Simulation summary

Sr₂AlPaO₆ in I4/m; PBE; crystal density 6.46 g/cm^3; signed distance to the hull of all other phases (positive above) 3 meV/atom; cohesive energy 6.42 eV atom⁻¹
hexagonal close-packed magnesium metal, +1% (0001) biaxial strain; r²SCAN; intrinsic resistivity at 300 K 4.3 μΩ-cm [expt.: unstrained Mg (P63/mmc): resistivity 4.45 μΩ cm (99% purity)]
SrHg₃Bi in P1, spin polarization neglected; r²SCAN; V/N 29.8 Å³/atom
Cu₃SbS₃ in R3c; HSE06; V/N 19.6 Å³/atom [expt.: Cu3SbS3 (I-43m): volume 19.51 Å³/atom (diffraction)]
CoMn₂O₅(OH) in Pmn2₁; r2SCAN+rVV10; crystal density 5.41 g/cm^3; signed distance to the hull of all other phases (positive above) 36 meV/atom; cohesive energy 4.86 eV atom⁻¹
K₂Ti₄F₁₃ in Fmmm; r2SCAN+U (remark: the magnetic order is undecided); site magnetic moment (max.) 1.06 Bohr magnetons; μ_0M_s 0.00 T; magnitude of the spin polarization at the Fermi level 0.0 %; energetic preference for ferromagnetism over the lowest-lying alternative ordering -3 meV per magnetic atom
D022 vanadium trialuminide, +4.5% strain along [110], no Poisson relaxation; PBE (remark: doubtful); DOS within ~0.2 eV of E_F 0.215 states/eV per atom
ordered Mg₀.₅Zn₀.₅Te in P6₃mc; PBE; ΔH_f -0.58 eV atom⁻¹
ZrBeSi2 in P4/nmm; PBE; bulk modulus B 125 GPa
Cs₄Hf₃Se₁₄ in C2/c; HSE06; calculated smallest direct band-gap energy E_g,dir 2.49 eV
Li₂FeInO₄ in Pm; r2SCAN+U; ΔH_f -1.92 eV atom⁻¹
BaIn2Te4 in Cccm; r²SCAN; total magnetic moment per atom 0.00 μB/atom
Co₄Hf₄Si₇ in I4/mmm, +1% strain applied along the [001] axis; PBEsol; a-axis lattice constant 12.72 Å; lattice constant c 5.038 Å; crystal density 9.348 g/cm^3; mean nearest-neighbour (NN) spacing 2.449 Å; minimum distance from Hf to its nearest neighbors 2.678 Å; largest Hf–ligand distance in the first coordination shell 3.497 Å [expt.: unstrained Co4Hf4Si7 (Co4Zr4Ge7 type, I4/mmm): a = 12.73, c = 5.02 Å]
L1₁-ordered PtCu, +1.5% strain applied along the [0001] axis; PBE; V/N 14.1 Å³/atom
CaUO4 in R-3m; r2SCAN+rVV10; bulk modulus B 159 GPa
ferric iodide in R3̄c; r2SCAN+U; crystal density 5.27 g/cm^3; signed distance to the hull of all other phases (positive above) 136 meV/atom